According to hybrid DFT (HSE06), C₅H₄O₂N₂ (space group P2₁/m) has a calculated band gap of 4.3 eV.
According to DFT (r2SCAN), In₂Si₂O₇ (space group C2/m) has a formation energy of -2.5 eV/atom.
At the DFT (r2SCAN) level, amorphous Si90Zr10 oxynitride with 67% N (remark: a learned potential made the glass) shows a static dielectric constant of 8.445.
At the r2SCAN+rVV10 level, Tb₆IrBr₁₀ (terbium iridium bromide) (space group P1̄) shows a net spin moment without 4f moments (with spin-orbit coupling) of 0.87 μB per formula unit.
At the SevenNet-0 (machine-learned potential) level, intermetallic NbNi₂ (space group Cmcm) (remark: without LO-TO splitting) shows a highest zone-center phonon of 237 cm-1.
At the r2SCAN+rVV10 level, MgIn₄SnSe₈ (magnesium indium tin selenide) (space group R3m) shows a rms displacement at 298 K (Se, c) of 0.141 Å and a rms displacement at 298 K (Se, perpendicular to c) of 0.120 Å.
According to DFT (r2SCAN), intermetallic Y₆Ir₅Cu (space group Immm) has a volume of 20 Å³/atom.
When Si (Fd-3m) is measured, the cohesive energy is 4.63 eV per atom (experimental). When Si (phase not stated) is measured, the density is 2.33 g/cm³ (77 K). At the DFT (r2SCAN) level, Si (space group Pbam) shows an energy above hull of 75 meV/atom, a cohesive energy of 4.59 eV/atom and a density of 2.23 g/cm³.
According to PET-OMat-S (machine-learned potential), MgHfFe4 (space group F-43m) has a lowest optical phonon at the zone centre (negative if imaginary) of 145.3 cm⁻¹.
At the r2SCAN+U level, Ag₂MnFe₂P₃O₁₂ (space group C2/c) shows a mean Bader basin volume (Ag) of 17.9 Å³, a mean Bader basin volume (Mn) of 10.2 Å³, a mean Bader basin volume (Fe) of 8.5 Å³, a mean Bader basin volume (P) of 2.7 Å³ and a mean Bader basin volume (O) of 13.0 Å³.
According to r2SCAN+rVV10, a P2₁/c Pd₇Se₂(101̄)/Pnma molybdenum trioxide (100) stack (remark: this method failed a lab check: work of separation) has a work of separation of 0.69 J/m².
According to r2SCAN+rVV10, non-crystalline Si₂₁Sb₁₅Te₆₄ (remark: a learned potential made the glass; this method failed its lab check; its conductivities tend to be low) has a Allen-Feldman thermal conductivity at 300 K of 0.119 W/(m K) and a thermal diffusivity at 300 K of 0.109 mm²/s.
At the DFT (PBEsol) level, intermetallic HfZr₂Rh₆Ga₃ (space group Immm) (pressurized to 5 GPa) shows a lowest optical phonon at the zone centre (negative if imaginary) of 103.2 cm⁻¹.
As measured, CsAg5Te3 (P42/mnm) has a = 14.672, c = 4.601 Å (diffraction). At the r2SCAN+D4 level, CsAg5Te3 (space group P42/mnm) shows a lattice constant a of 14.679 Å and a lattice constant c of 4.564 Å.
At the r2SCAN+U+rVV10 level, KCa₂MnCl₈ (potassium calcium manganese chloride) (space group P2/m) shows a hole mass (at 17° from [101]) of 5.6 m_e and a hole mass (at 13° from [10−1]) of 13 m_e.
According to r2SCAN with HSE06 band edges, a fluorine-on-oxygen antisite in MoErO₄F (space group P2₁/c) (atomic position 4e: 0.31, 0.22, 0.29) (remark: further charges may be stable) has a zero phonon line (hole capture at charge 0) of 3.87 eV, a relaxation energy (hole capture at charge 0) of 1.42 eV, a mean phonon energy (hole capture at charge 0) of 62 meV, a classical barrier to nonradiative capture (hole capture at charge 0) of 1.05 eV, an emission peak if radiative (hole capture at charge 0) of 2.44 eV and an emission width at 300 K (hole capture at charge 0) of 0.77 eV.